Simulation summary

NaY3SiS7 (P63, no. 173), neutral native silicon interstitial (Si_i), 24-site supercell, all Δμ = 0 relative to the elemental phases by PET-OMat-S (machine-learned potential) => formation enthalpy 3.4 eV
amorphous Ta-Hf-O (cation ratio Ta:Hf = 81:19) by r2SCAN (remark: a learned potential made the glass) => static relative permittivity εr 18.1
Cu4HfTe4 (I-42m) by r2SCAN+rVV10 => volume 24 A^3/atom
Ti3Al2 (R-3m, no. 166), zirconium replacing titanium (Zr_Ti) (next to 7 Al and 7 Ti), 1 in every 21 substituted by PBEsol => substitution energy 0.1 eV
Ca13Ir2 (P-1, no. 2) by r2SCAN => E_f -0.2 eV/atom
SrRu2Sb2 (I4/mmm, no. 139), (001)-oriented surface by r2SCAN => surface formation energy 0.7 J/m²
Ca2MgO3 (P-3m1), (11-20) surface, 8.1 Å film by rev-vdW-DF2 => valence band maximum below the vacuum level 4.1 eV
InSiS3 (P-31m, no. 162) by r2SCAN+rVV10 => E_f -0.7 eV/atom
TiPd2 (I4/mmm), (110) surface, ending in TiPd2 over TiPd2 by r2SCAN => vertical relaxation of surface titanium (negative towards the centre of the slab) -0.08 angstrom, vertical relaxation of surface palladium (negative towards the centre of the slab) -0.07 angstrom
Zr3Cu4Zn2 (P-3m1) by r2SCAN => intensity reflection coefficient at 450 nm 47 %, intensity reflection coefficient at 550 nm 47 %, intensity reflection coefficient at 633 nm 52 %, intensity reflection coefficient at 650 nm 53 %
La2PtCu4Ge3 (P-4m2, no. 115) by r2SCAN => colour parameter L* 77, a* value 2, CIE b* 6, C*ab 7
Li2TaNbO6 (R3, no. 146) by r2SCAN => Ta-site Vzz 7.07 ×10²¹ V/m², EFG asymmetry parameter η at the Ta site 0.00, unsigned quadrupole coupling constant (QCC) of Ta 542 MHz, highest Ta NQR frequency 116 MHz, Nb-site Vzz 2.09 ×10²¹ V/m², EFG asymmetry parameter η at the Nb site 0.00
Ti2Ta3Nb2 (C2/m, no. 12) by r2SCAN => elastic stiffness constant C46 6.0 GPa
CuInTe2 (Pmn21, no. 31) by r2SCAN+rVV10 => σ_abs/V for a small spherical nanoparticle in water at λ = 400–700 nm 10 μm²/μm³, σ_abs/V for a small spherical nanoparticle in water at λ = 700–1350 nm 3.9 μm²/μm³
Sn3Ge2Te6 (R-3m) by r2SCAN+rVV10 => σ_abs/V for a small spherical nanoparticle in water at λ = 400–700 nm 8.5 μm²/μm³, σ_abs/V for a small spherical nanoparticle in water at λ = 700–1350 nm 3.1 μm²/μm³
ThSi2-type YSi2 (I41/amd), -0.5% biaxial strain in the (110) plane by r2SCAN => volume 19 A^3/atom; vs experimental value: unstrained YSi2 (P6/mmm): volume = 17.53 Å³/atom (diffraction)
Cs6PdTa4F28 (P-1, no. 2) by HSE06 => calculated band gap 4.4 eV
TiIrGe (P-62c, no. 190) by r2SCAN => ωp 1.59 eV, √⟨v_F²⟩ 1.83 ×10⁵ m/s, ρλ 38.3 ×10⁻¹⁶ Ω m², minimum plasma frequency 1.33 eV, ħω_p (max) 2.03 eV, figure of merit ρλ along the optimal transport axis 26.0 ×10⁻¹⁶ Ω m²
GaSiS3 (P-31m, no. 162) by r2SCAN+rVV10 => rate of change of the band gap with pressure -90.0 meV/GPa, calculated band gap volume deformation potential 2.57 eV, calculated direct-gap volume deformation potential aV 0.11 eV, B 28.6 GPa
calcite-type InBO3 by r2SCAN => CBM effective mass 0.45 m0
Y3Mg3Rh2Au (P-62m) by r2SCAN => (ρλ)_max (worst transport axis) 30.5 ×10⁻¹⁶ Ω m²
zinc-blende SiGe, vacancy-phosphorus pair (V_Ge–P_Ge), atomically ordered alloy by HSE06 (remark: P_Ge–v_Ge(+1) can rearrange into a lower defect; P_Ge–v_Ge can rearrange into a lower defect; v_Ge(0) can rearrange into a lower defect) => pairing energy for P_Ge⁺ + V_Ge⁰ → (P_Ge-V_Ge)⁺ (positive means attraction) 0.14 eV
Ca8Fe5Al3O20 (P1, no. 1) by r2SCAN+U => elastic shear modulus 71.7 GPa, tensile modulus 184 GPa, Poisson's coefficient ν 0.29, crystal density 3.89 g/cm3, B 143 GPa, universal elastic anisotropy index 0.34
TiCO3 (P-1, no. 2) by r2SCAN+U+rVV10 => crystal density 3.05 g/cm3, formation energy with respect to competing phases 90 meV/atom
Sr2ZnBiP (P21/m), self-trapped electron by r2SCAN+rVV10 (remark: no self-trapped carrier was found) => self-trapping energy EST 0.00 eV
K3CdNp2O9 (P-3m1, no. 164) by r2SCAN => volume 15 A^3/atom
Mn3Rh (Pm-3m) by r2SCAN (remark: doubtful: a missing or small moment may come from starting with too little spin, or none) => volume 11 A^3/atom
GeVSe3 (P21/m, no. 11) by r2SCAN+rVV10 (remark: metallic, and in good metals electrons carry most of the heat) => ratio of bulk to shear moduli (K/G) 1.84, longitudinal acoustic velocity 3.54 km s⁻¹, transverse acoustic velocity 1.99 km s⁻¹, average acoustic velocity 2.21 km s⁻¹, Debye temperature θD 236 K, minimum lattice thermal conductivity κ_min 0.54 W/m-K
SrCuNb2O6F (I-4m2) by r2SCAN+SOC (remark: The undoped crystal's own electrons and holes change the coefficient by 10 μV/K or more up to 10²⁰ per cm³ at 300 K, up to 10²¹ at 600 K and up to 10²¹ at 900 K, and the second set's often at heavier doping and lower temperature too. Those values, of which some even have their sign reversed, hang on the gap, and on giving electrons and holes the same relaxation time. r2SCAN usually makes a gap too narrow. HSE06 gives these bands a gap of 1.28 eV; The holes are so heavy that they may hop rather than move in bands, which the calculation assumes) => thermopower S (undoped, T = 300 K) -304 μV K⁻¹, thermopower S (undoped, T = 600 K) -200 μV K⁻¹, thermopower S (undoped, T = 900 K) -165 μV K⁻¹
Ni3In2Se2 (R-3m) by r2SCAN => TCR at room temperature 0.36 % per K, 77 K resistivity 6.6 uOhm cm, 8 nm wire resistivity at room temperature along the best of three axes 50 uOhm cm, electronic mean free path λ at room temperature weighted by contribution to the current 5.7 nm, transport relaxation time τtr (Drude model, 300 K) 13 fs, electronic thermal conductivity κe at room temperature estimated using the Wiedemann-Franz law 20 W/m-K
LiHBrCl (Cm, no. 8) by r2SCAN+rVV10 => Cl-site Vzz 26.7 ×10²¹ V/m², EFG asymmetry parameter η at the Cl site 0.14, unsigned quadrupole coupling constant (QCC) of Cl 52.8 MHz, highest Cl NQR frequency 26.5 MHz
WTeBr9 (P21/m) by HSE06 => calculated direct band gap 1.11 eV